At the HSE06 level, C14H12O3N4 (space group P21) shows a calculated smallest valence-to-conduction band separation at the same k-point of 2.63 eV.
At the HSE06 level, Bi1 In1 Se1 (space group No. 62) shows a calculated smallest valence-to-conduction band separation at the same k-point of 1.15 eV, a calculated band gap with SOC of 0.47 eV and a calculated smallest same-k valence-to-conduction gap with SOC of 0.57 eV.
At the HSE06 level, Cd4 Hg1 S5 (space group No. 82) shows a calculated smallest valence-to-conduction band separation at the same k-point of 1.77 eV and a calculated band gap with SOC of 1.75 eV.
According to HSE06, Ga1 O6 Y3 (space group No. 36) has a calculated smallest valence-to-conduction band separation at the same k-point of 5.60 eV and a calculated band gap with SOC of 5.47 eV. When it is measured, the band gap is 5.49 eV (powder, UV-visible absorption).
According to HSE06, Ca2ScInO5 (space group Cmc21) has a calculated smallest valence-to-conduction band separation at the same k-point of 4.62 eV and a calculated band gap with SOC of 4.31 eV.
According to HSE06, Cl1 H2 I1 (space group No. 8) has a calculated smallest valence-to-conduction band separation at the same k-point of 5.28 eV, a calculated band gap with SOC of 4.77 eV and a calculated smallest same-k valence-to-conduction gap with SOC of 5.12 eV.
At the evGW0 level, orthorhombic ZnGeN2 (r2SCAN-optimized structure) shows a calculated smallest valence-to-conduction band separation at the same k-point of 3.67 eV. In the lab, ZnGeN2 (Pna21) shows a band gap of 3.2 eV (powder, diffuse reflectance at room temperature).
At the revPBE+D3 level, trirutile MgTa2O6 shows a calculated smallest valence-to-conduction band separation at the same k-point of 3.05 eV. In the lab, MgTa2O6 (P42/mnm) shows a band gap of 4.28 eV (absorption edge in optical transmission).
At the HSE06 level, Cl1 P4 S24 Sc3 Si2 Zr3 (space group No. 1) shows a calculated smallest valence-to-conduction band separation at the same k-point of 2.20 eV.
At the HSE06 level, B5 O12 Tm3 (space group No. 53) (remark: 4f levels left out) shows a calculated smallest valence-to-conduction band separation at the same k-point of 7.25 eV.
According to HSE06, NaY(SeO3)2 (space group Pna21) has a calculated smallest valence-to-conduction band separation at the same k-point of 5.69 eV and a calculated band gap with SOC of 5.68 eV.
According to HSE06, Br8 Li2 Pu1 U1 (space group No. 10) has a calculated smallest valence-to-conduction band separation at the same k-point of 1.68 eV.
According to HSE06, As1 Ru1 Te1 (space group No. 14) has a calculated smallest valence-to-conduction band separation at the same k-point of 1.15 eV, a calculated band gap with SOC of 0.73 eV and a calculated smallest same-k valence-to-conduction gap with SOC of 1.14 eV.
At the HSE06 level, At1 Br1 Tl2 (space group No. 166) shows a calculated smallest valence-to-conduction band separation at the same k-point of 2.27 eV, a calculated band gap with SOC of 1.61 eV and a calculated smallest same-k valence-to-conduction gap with SOC of 1.61 eV.
According to HSE06, pyroxene-type BiGaO3 has a calculated smallest valence-to-conduction band separation at the same k-point of 3.17 eV.
According to HSE06, Be1 Te2 Zn1 (space group No. 33) has a calculated smallest valence-to-conduction band separation at the same k-point of 2.76 eV, a calculated band gap with SOC of 2.44 eV and a calculated smallest same-k valence-to-conduction gap with SOC of 2.44 eV.
At the HSE06 level, Rb3UO4 (space group Cmmm) shows a calculated smallest valence-to-conduction band separation at the same k-point of 2.80 eV.
At the HSE06 level, Ge1 Li2 Se3 (space group No. 44) shows a calculated smallest valence-to-conduction band separation at the same k-point of 1.61 eV and a calculated band gap with SOC of 1.53 eV.
At the GW (G0W0 from r²SCAN) level, S5 Sn1 Sr4 (space group No. 79) shows a calculated smallest valence-to-conduction band separation at the same k-point of 3.46 eV, a renormalisation factor Z at the valence-band maximum of 0.78, a QP weight at the CBM of 0.82, a calculated band gap with SOC of 3.21 eV and a calculated smallest same-k valence-to-conduction gap with SOC of 3.41 eV.
At the HSE06 level, Ra2BiAt (space group R-3m) shows a calculated smallest valence-to-conduction band separation at the same k-point of 1.16 eV, a calculated band gap with SOC of 0.60 eV and a calculated smallest same-k valence-to-conduction gap with SOC of 0.60 eV.
According to HSE06, monazite EuPO4 has a calculated smallest valence-to-conduction band separation at the same k-point of 2.89 eV.
At the HSE06 level, Ag2 Ba1 Cl8 Os1 (space group No. 2) shows a calculated smallest valence-to-conduction band separation at the same k-point of 1.57 eV.
At the r²SCAN+rVV10 level, Br4 Ca1 Cs1 Rb1 (space group No. 107) shows a calculated smallest valence-to-conduction band separation at the same k-point of 5.00 eV.
According to HSE06, Ni1 O4 Sr3 (space group No. 62) has a calculated smallest valence-to-conduction band separation at the same k-point of 3.75 eV and a calculated band gap with SOC of 3.73 eV.